crystal & symmetry & lab value & functional & result \\
\hline
CoCuO$_2$ delafossite & - & a = 2.849, c = 17.154 Å (diffraction) & r2SCAN meta-GGA & crystallographic density D$_x$ 6.530 g/cm³; avg. NN distance r$_{NN}$ 1.860 Å; a 2.835 Å; unit cell dimension c 16.93 Å \\
kotulskite (PdTe) & #194 & density = 9.18 g/cm³ (kotulskite, nickeline type), cohesive energy = 626 kJ/mol (heats of formation) & r2SCAN+rVV10 & crystallographic density D$_x$ 9.07 g/cm³; cohesive energy 3.84 eV/atom; DOS(E$_F$) 0.522 per eV per atom \\